We ran r2SCAN+rVV10 on Bi₃AsS₆ [Cmc2₁, No. 36] and found that its band-gap shift per unit pressure is -77.9 meV/GPa, its computed band gap volume deformation potential is 2.53 eV, its computed slope of the minimum direct gap vs. ln(V/V0) is 3.47 eV and its K is 32.5 GPa.
We ran HSE06 on MnFe₅Cd₄ [P4/mmm, No. 123] (in the unit cell of MnFe₅Ga₄) and found that its total magnetic moment per atom is 1.5 μ_B/atom.
When CoTaTe₅ [Cmcm, No. 63] is calculated with r2SCAN+rVV10, the ρλ product along the least favorable axis is 53.8 ×10⁻¹⁶ Ω m².
We ran r2SCAN+rVV10 on Mg₂Sn(111) with an Ag(111) overlayer (remark: this method failed a lab check: work of separation) and found that its work of separation per unit area is 1.33 J/m^2.
When HfIn₂ [Pnma, No. 62] is calculated with r²SCAN, the avg. Im ε_inter for λ from 800 to 2500 nm is 29.
When lead bismuth oxyiodide [I4mm, No. 107] is calculated with r²SCAN, the mh (∥ ab) is 1.1 m₀ and the effective hole mass along the crystallographic c axis is 2.4 m₀.
When La₇OsBr₁₂ [R-3, No. 148] is calculated with r2SCAN+rVV10, the net spin magnetic moment including spin–orbit interaction is 1.01 μB per formula unit.
We ran r2SCAN with HSE06's shift on non-crystalline Ge₂₈As₂₇Se₂₅Te₂₀ (remark: a learned potential made the glass; this method failed a lab check: Tauc gap, between like materials) and found that its computed optical band gap Eg from the Tauc plot is 0.864 eV.
We ran HSE06 on the (001) surface of CaYCuSe2S [Cmcm] (ending in half a plane of CaCuS over Se, from the bulk band edges) and found that its surface EA is 3.5 eV.
We ran r2SCAN+rVV10 on C₂₀H₁₃F₃N₂O₂ [P-1, No. 2] and found that its average Bader charge of C is 0.16 e, its average Bader charge of H is 0.08 e, its average Bader charge of O is -0.85 e, its average Bader charge of N is -0.28 e and its average Bader charge of F is -0.68 e.
When SrLaMgRuO₆ [Pc, No. 7] is calculated with HSE06, the computed minimum direct energy gap is 2.74 eV.
When NaMn₂(PO₄)(P₂O₇) [C2/c, No. 15] (temperature: 300) is calculated with r²SCAN (remark: without scattering by spins), the LTC in the direction of easiest heat flow at 300 K from the phonon Boltzmann equation at the r2SCAN level is 2.03 W/(m·K), the mean κ_lat at 300 K with no phonon–isotope scattering (r2SCAN phonon BTE) is 1.56 W/(m·K), the κ_lat along the a axis at 300 K from the phonon Boltzmann equation in r2SCAN is 1.05 W/(m·K), the lattice contribution to the thermal conductivity along b at 300 K (Boltzmann transport, r2SCAN meta-GGA) is 1.84 W/(m·K) and the lattice thermal conductivity along the c axis at 300 K (BTE, r2SCAN) is 2.03 W/(m·K).
When Ba₃Pd₃Au₂ [Cmcm, No. 63] is calculated with r²SCAN, the average Bader charge of Ba is 1.30 e, the average Bader charge of Pd is -0.75 e and the average Bader charge of Au is -0.82 e.
We ran r²SCAN on TiRh₄Zn₂Ge [P4/mmm, No. 123] (remark: metallic, and in good metals electrons carry most of the heat) and found that its electronic part of the thermal conductivity at 300 K derived from the electrical resistivity via the W–F law is 60 W/(m·K), its ratio of bulk modulus to shear modulus is 2.77, its longitudinal sound velocity is 5.59 km/s, its shear wave velocity is 2.76 km/s, its Debye sound velocity vD is 3.10 km/s, its θ_Debye is 387 K and its amorphous limit of the lattice thermal conductivity is 1.1 W/(m·K).
We ran r2SCAN+rVV10 on C₈H₆ClNO₃ [P4₃, No. 78] and found that its mh (∥ ab) is 5.2 m₀ and its effective hole mass along the crystallographic c axis is 4.6 m₀.
When LiFeS₂ [I4₁/amd, No. 141] is calculated with PBEsol, the mean density of states in a window of roughly ±0.2 eV centred on EF is 0.832 states/eV per atom, the spin polarization P close to the Fermi level is -66.12 % and the maximum local spin moment is 2.295 μ_B.
We ran PBEsol on Sc2ZrAgCu2Al3 [Amm2] and found that its electrical resistivity at 300 K is 53 micro-ohm cm.
We ran r²SCAN on Sc₂InN [R-3m, No. 166] (uniaxial strain ε = +1% along [0001]) and found that its a is 3.269 Å, its length of lattice vector c is 22.46 Å, its density ρ is 5.244 g cm⁻³, its mean distance to the closest neighbouring atom is 2.471 Å, its min. In–1NN distance is 3.157 Å and its first-shell In bond distance (max.) is 3.269 Å.
We ran HSE06+SOC on CuAu2InO6 [C2/c] and found that its Seebeck coefficient along the maximum-conductivity direction at zero doping and T = 900 K is -544 μV K⁻¹, its Seebeck coeff. (intrinsic, 2nd most conductive direction, 900 K) is -734 μV K⁻¹ and its Seebeck coefficient S of the undoped material at 900 K along the principal axis of lowest conductivity is 609 μV K⁻¹.
In the lab, unstrained CrB2 (hexagonal C32 (AlB2-type), P6/mmm) shows an ordered moment of 0.5 μB (single crystal, for Cr, neutron scattering). When AlB2-type chromium diboride (under uniaxial strain of +1% in the [0001] direction, other dimensions fixed) is calculated with LDA, the mean density of states in a window of roughly ±0.4 eV centred on EF is 0.671 states/eV per atom and the maximum local spin moment is 1.447 μ_B.
We ran HSE06 on AgVBr₆ [R-3, No. 148] and found that its computed VBM–CBM gap is 0.8 eV.
We ran r²SCAN on CaRhIrGa₂ [I-4m2, No. 119] and found that its formation enthalpy is -0.7 eV per atom.
When BaTiCuAs₂ [I-4m2, No. 119] is calculated with r²SCAN, the average Bader charge of Ba is 1.34 e, the average Bader charge of Ti is 1.39 e, the average Bader charge of Cu is -0.02 e and the average Bader charge of As is -1.36 e.
When LaSmNI₂Br [C2/m, No. 12] is calculated with r2SCAN+rVV10, the effective hole mass parallel to b is 0.83 m₀ and the hole effective mass at 3° from the c axis is 11 m₀.